First-principles data

Calculations on a film of hexagonal Ti2InN (0001) on hexagonal SrP (10-10) with r2SCAN+rVV10 (remark: this method failed a lab check: work of separation) yield a work per unit area to separate the interface into two free surfaces of 2.52 J m⁻².

With HSE06, we obtain for Co2PtNi (space group I4/mmm) (remark: without LO-TO splitting) an ω_max(Γ) of 234 cm^-1.

Calculations on Fe5Si2Te2 (space group P42/m) with r2SCAN yield a bulk modulus of 62 GPa.

With AM05, we obtain for Ti2Pd3Pt3 (space group R-3m) (2/2 superlattice) (remark: doubtful: the average over energy may be far from the value at the Fermi level itself, and can even change the other way) a density of states N(E) averaged over approximately EF ± 0.4 eV of 0.727 states/eV per atom.

Calculations on Gd2NF3 (space group Ibam) with r2SCAN yield a distance to the convex hull of 70 meV/atom, a cohesion energy of 6.05 eV per atom and a D_calc of 6.90 g/cm^3.

Calculations on Ag2CdSnTe3Se (space group Cm) with HSE06 yield a computed direct gap Eg^dir of 0.57 eV.

With HSE06, we obtain for ThOS (space group P4/nmm) a computed VBM–CBM gap of 2.05 eV. Measurements on it find an optical gap of 2.22 eV (at an unstated temperature, by optical absorption, on a single crystal).

With HSE06, we obtain for stannite Cu2CdSnSe4 a cell volume per atom of 24.8 Å³ per atom. Measurements on it find a volume of 24.26 Å³/atom (diffraction).

Calculations on LiSrB9O15 (space group R3c) with r2SCAN yield a B/G ratio of 2.02, a speed of longitudinal sound waves of 5.34 km s⁻¹, a shear sound velocity of 2.91 km s⁻¹, an average elastic wave velocity vm of 3.25 km s⁻¹, a Debye temperature (ΘD) of 435 K and a minimum lattice thermal conductivity of 1.3 W/mK.

Calculations on K2CrAs2 (space group Ibam) with HSE06 yield a computed single-spin-channel band gap of 3.08 eV.

With r2SCAN, we obtain for Ga3SiCN3 (space group Pm) (temp. 600 K) a phonon frequency below which 50% of the heat is carried for a grain size of 100 nm of 145 cm^-1 and a phonon frequency below which 90% of the heat is carried for a grain size of 100 nm of 305 cm^-1.

With r2SCAN, we obtain for FeRhGa2 (space group P4/mmm) a volume-normalized absorption cross section of a small nanosphere in water (400–700 nm) of 14 μm²/μm³ and a volume-normalized absorption cross section of a small nanosphere in water (700–1350 nm) of 3.7 μm²/μm³.

Calculations on CsU2(PO4)3 (space group P21/c) with r2SCAN+U yield an absolute difference between majority- and minority-spin VBM energies of 2.08 eV and an onset of opposite-spin states above the bottom of the conduction band of 0.87 eV.

Calculations on LuOs2Al10 (space group Cmcm) with r2SCAN yield a plasma energy ħω_p of 2.11 eV, an rms Fermi velocity ⟨v_F²⟩^(1/2) of 3.21 ×10⁵ m/s, a ρ·λ of 38.7 ×10⁻¹⁶ Ω m², a smallest intraband plasma frequency of 1.86 eV, a maximum plasma frequency of 2.30 eV and a ρλ product along the best axis of 33.7 ×10⁻¹⁶ Ω m².

Calculations on Y2Ni2Ga3 (space group C2/m) (sheared by +4.5% between the [010] and [001] axes) with r2SCAN yield a density of states N(E) averaged over approximately EF ± 0.2 eV of 0.668 states/eV per atom, a strain energy per atom of 8.164 meV/atom and a shear stress τ of 3.359 GPa.

With B3PW91, we obtain for HgGaCl4 (space group P-1) (at 2 GPa) a computed Eg^dir of 4.307 eV.

Calculations on La2O2(O2) (space group C2/m) with an optimally tuned hybrid with spin-orbit coupling yield a computed VBM–CBM gap of 6.37 eV.

Calculations on Ca6Sb3As (space group P21/c) with r2SCAN+rVV10 yield a stiffness matrix element C11 of 58.7 GPa, a stiffness matrix element C12 of 30.4 GPa, a stiffness matrix element C13 of 20.2 GPa, a stiffness matrix element C22 of 76.2 GPa, a stiffness matrix element C23 of 25.2 GPa and a stiffness matrix element C33 of 45.4 GPa.

With r2SCAN+rVV10, we obtain for BeGa2Te2 (space group P3m1) a D_calc of 5.31 g/cm^3, an energy above the convex hull of competing phases of 37 meV/atom, a cohesion energy of 3.31 eV per atom and a density of states at the Fermi level of 0.10 per eV per atom.

With PBEsol+DMFT, we obtain for Sb_Se (next to 2 Ti and 1 Zr) in ZrTiSe4 (space group P2/m) (1-in-16 replacement) a maximum dynamically screened moment of a d shell in the paramagnetic state of 0.043 Bohr magnetons and a largest instantaneous d-shell magnetic moment of 1.488 Bohr magnetons.

Calculations on In3Al2PAs4 (space group R3m) with PET-MAD-S 1.6 (machine-learned potential) yield a formation enthalpy of -0.45 eV per atom.

With r2SCAN, we obtain for WMoRuRh (space group Pmmm) a Fermi-level DOS including spin-orbit effects of 0.69 per eV per atom.

Calculations on Th(C2O4)2·2H2O (space group C2/c) with r2SCAN+rVV10 yield a B/G ratio of 2.31, a speed of longitudinal sound waves of 4.38 km s⁻¹, a shear sound velocity of 2.29 km s⁻¹, an average elastic wave velocity vm of 2.57 km s⁻¹, a Debye temperature (ΘD) of 345 K and a minimum lattice thermal conductivity of 1.0 W/mK.

Calculations on a Cs3SbS3(210) slab (space group P213) (Cs termination above 2 S) with r2SCAN+rVV10 yield an average surface stress (fxx + fyy)/2 (positive in tension) of 0.0 N/m.

Calculations on Ca6SeSTe4 (space group C2/m) (on the lattice of Sr6SeSTe4) with PBE0 yield a computed Eg^dir of 3.453 eV.

Calculations on a BaLaAgTe2S(011) slab (space group Cmcm) (Ag termination above Te) with r2SCAN+rVV10 yield a change in distance of the outermost Ag atoms from the slab midplane on relaxation of -0.34 Å.

With r2SCAN+rVV10, we obtain for a film of tetragonal RuO2 (100) on rhombohedral Bi4Te3 (10-14) (remark: this method failed a lab check: work of separation) a work per unit area to separate the interface into two free surfaces of 1.17 J m⁻².

Calculations on La3Mg4Ni4 (space group Immm) with r2SCAN yield a nearest-neighbour Mg–Ni distance of 2.63 Å and a nearest-neighbour La–Ni distance of 2.84 Å.

Calculations on In4PN2Sb (space group Pm) with PET-OMAD-S (machine-learned potential) yield a bulk modulus of 78 GPa.

Calculations on Hf3Al3C5 (space group P63/mmc) with r2SCAN (remark: has imaginary modes; without LO-TO splitting) yield an ω_max(Γ) of 821 cm^-1.

With r2SCAN-L, we obtain for CrFe2Rh (space group I4/mmm) (remark: doubtful) a magnetic moment per atom of 0.69 μB per atom.

Calculations on Tl2PbPuS4 (space group P2/m) with r2SCAN+rVV10 yield a largest sphere-integrated spin magnetic moment of 4.12 Bohr magnetons.